Computed values

MoNi9Ge2 (space group P4/mmm, No. 123) / DFT (r2SCAN) / volume per atom 11.2 Å^3/atom
SrCu6Al (space group Immm, No. 71) / DFT (r2SCAN) / optical dielectric constant (real part, 633 nm) -13 / absorptive part ε_2 of the complex permittivity for 633 nm light 9.6
Tl3Al13S21 (space group Cm, No. 8) / DFT (r2SCAN) / calculated minimum direct band gap 3.56 eV / calculated band gap including spin-orbit coupling 3.29 eV
Li4MnSi2O7 (space group Cc, No. 9) / r2SCAN+U / Mn magnetic moment 4.04 μB
Sr3Th2UN6 (space group C2/m, No. 12) / DFT (r2SCAN) / bare plasma frequency ω_pl 2.00 eV / rms electron group velocity at E_F 3.17 ×10⁵ m/s / ρ·λ 40.6 ×10⁻¹⁶ Ω m² / minimum unscreened plasma frequency 1.69 eV / maximum plasma energy ħω_p 2.40 eV / ρλ product along the best axis 31.8 ×10⁻¹⁶ Ω m²
BaInSn3 (space group Cmcm) / DFT (r2SCAN) / elastic tensor component C11 57.9 GPa / elastic tensor component C12 21.9 GPa / elastic tensor component C13 50.2 GPa / elastic tensor component C22 75.2 GPa / elastic tensor component C23 23.3 GPa / elastic tensor component C33 55.3 GPa
Li4BaSrCaSi2N6 (space group P1, No. 1) / an estimate of Ce³⁺'s light (PBEsol ΔSCF and a learned potential's force constants, scaled to measurement) / estimated Ce³⁺ 5d–4f photoluminescence (PL) energy 1.31 eV
Rb2AgNp3S8 (space group P1) / r2SCAN+rVV10 / volume per atom 30.2 Å^3/atom
AgPN2 (space group I-42d, No. 122) / DFT (r2SCAN) / directional harmonic mean hole mass ⟨1/m_h*⟩⁻¹ 1.282 mₑ
rock-salt InN (space group Fm-3m), electrons / r2SCAN + SOC (remark: The undoped crystal's own electrons and holes change the coefficient by 10 μV/K or more up to 10¹⁸ per cm³ at 600 K and up to 10¹⁹ at 900 K, and the second set's often at heavier doping and lower temperature too. Those values hang on the gap, and on giving electrons and holes the same relaxation time. r2SCAN usually makes a gap too narrow. HSE06 gives these bands a gap of 0.96 eV) / 600 K Seebeck coefficient when doped to 1e+18 carriers per cubic centimeter -176 μV/K / 600 K Seebeck coefficient when doped to 1e+19 carriers per cubic centimeter -115 μV/K
platinum ditelluride (space group Fd-3m, No. 227) / PET-OMAD-S (machine-learned potential) / volume per atom 27.5 Å^3/atom; vs lab value: PtTe2 (P-3m1): volume = 24.43 Å³/atom (diffraction)
CdScIO6 (space group P-31c) / DFT (r2SCAN) / I–O nearest-neighbor distance 1.88 Å / Sc–O nearest-neighbor distance 2.11 Å / Cd–O nearest-neighbor distance 2.34 Å
potassium lanthanum sulfide (space group R-3m, No. 166), conduction electrons / r2SCAN + SOC / 300 K Seebeck coefficient when doped to 1e+18 carriers per cubic centimeter -557 μV/K / 300 K Seebeck coefficient when doped to 1e+19 carriers per cubic centimeter -360 μV/K / 300 K Seebeck coefficient when doped to 1e+20 carriers per cubic centimeter -174 μV/K / 300 K Seebeck coefficient when doped to 1e+21 carriers per cubic centimeter -50 μV/K
r-BN (space group R3m), +0.75% biaxial strain in the (0001) plane / GFN1-xTB (tight binding) / E_strain 3.417 meV atom⁻¹ / average in-plane stress (tensile positive) 7.755 GPa
orthorhombic distrontium germanide (space group Pnma, No. 62) / DFT (r2SCAN) / calculated band gap 0.67 eV
iridium sesquisulfide (space group Pbcn, No. 60), neutral Ir-site vacancy (V_{Ir}), Ir-rich / DFT (r2SCAN) / defect formation enthalpy ΔH_f 2.95 eV
In2AsP (space group I-42d, No. 122), free holes / HSE06 + SOC / maximum power factor divided by relaxation time at 300 K with a Seebeck coefficient magnitude of at least 100 μV/K 7.0 ×10¹⁰ W/(m K² s) / maximum power factor divided by relaxation time at 600 K with a Seebeck coefficient magnitude of at least 100 μV/K 33 ×10¹⁰ W/(m K² s)
SrZnF4 (space group C2/c, No. 15) / hybrid DFT (HSE06) / calculated band gap 6.99 eV
monoclinic Cu2GeS3 (space group Cc) / vdW-DF2 / volume per atom 20.9 Å^3/atom
C8H6O4 (space group P-1, No. 2) / r2SCAN+rVV10 / volume per atom 9.1 Å^3/atom; vs lab value: volume = 9.85 Å³/atom (298 K, diffraction)
Zr5Te8(11-1) surface (space group C2/m, No. 12), top layer 2 Te, then Zr2Te2 / r2SCAN+rVV10 / surface relaxation Δz of the outer Te atoms (relative to the slab center, outward positive) 0.14 Å
TiRh4Zn2Si (space group P4/mmm, No. 123) / DFT (r2SCAN) / elastic tensor component C11 341 GPa / elastic tensor component C12 145 GPa / elastic tensor component C13 188 GPa / elastic tensor component C33 282 GPa / elastic tensor component C44 97.6 GPa / elastic tensor component C66 101 GPa
TiPtAl2 (space group P21/m, No. 11) / hybrid DFT (HSE06) (remark: doubtful: it includes the strain energy of another functional's geometry) / formation energy from the elements -0.77 eV per atom
C6H18I6N2Pb (space group P21/c, No. 14) / r2SCAN+rVV10 / elastic tensor component C11 20.4 GPa / elastic tensor component C12 7.1 GPa / elastic tensor component C13 12.3 GPa / elastic tensor component C22 26.2 GPa / elastic tensor component C23 13.6 GPa / elastic tensor component C33 18.4 GPa
Ca3Pd7Ge4 (space group C2/m, No. 12) / DFT (r2SCAN) / bare plasma frequency ω_pl 3.10 eV / rms electron group velocity at E_F 3.88 ×10⁵ m/s / ρ·λ 21.9 ×10⁻¹⁶ Ω m² / minimum unscreened plasma frequency 2.75 eV / maximum plasma energy ħω_p 3.58 eV / ρλ product along the best axis 17.3 ×10⁻¹⁶ Ω m²
Sr2MgWO6 (space group I4/m) / DFT (r2SCAN) / vibrational Helmholtz energy A_vib at 50 K 62 meV atom⁻¹ / vibrational Helmholtz energy A_vib at 100 K 60 meV atom⁻¹ / vibrational Helmholtz energy A_vib at 200 K 49 meV atom⁻¹ / vibrational Helmholtz energy A_vib at 298 K 30 meV atom⁻¹ / vibrational Helmholtz energy A_vib at 600 K -64 meV atom⁻¹ / vibrational Helmholtz energy A_vib at 1000 K -245 meV atom⁻¹
Y6BiAs2Te3 (space group C2/m, No. 12) / r2SCAN+rVV10 / electronic density of states at the Fermi level N(E_F) 0.33 per eV per atom
tetragonal Ba2ZrO4(001) grown on cubic CdS(100) / r2SCAN+rVV10 / work of separation per unit area 0.92 J/m^2 / shortest distance across the interface 2.18 Å / interfacial dipole energy -2.01 eV
Sc6Zn23Si (space group Fm-3m, No. 225) / DFT (r2SCAN) / bare plasma frequency ω_pl 3.18 eV / rms electron group velocity at E_F 4.24 ×10⁵ m/s / ρ·λ 22.8 ×10⁻¹⁶ Ω m²
NiAu2Ag (space group Cm) / EAM (force field) / volume per atom 15.6 Å^3/atom
Nd2ONCl (space group P3m1) / DFT (r2SCAN) / formation energy from the elements -2.67 eV per atom
Sc2Ag3Sb3 (space group Cmcm) / r2SCAN+rVV10 / volume per atom 22.4 Å^3/atom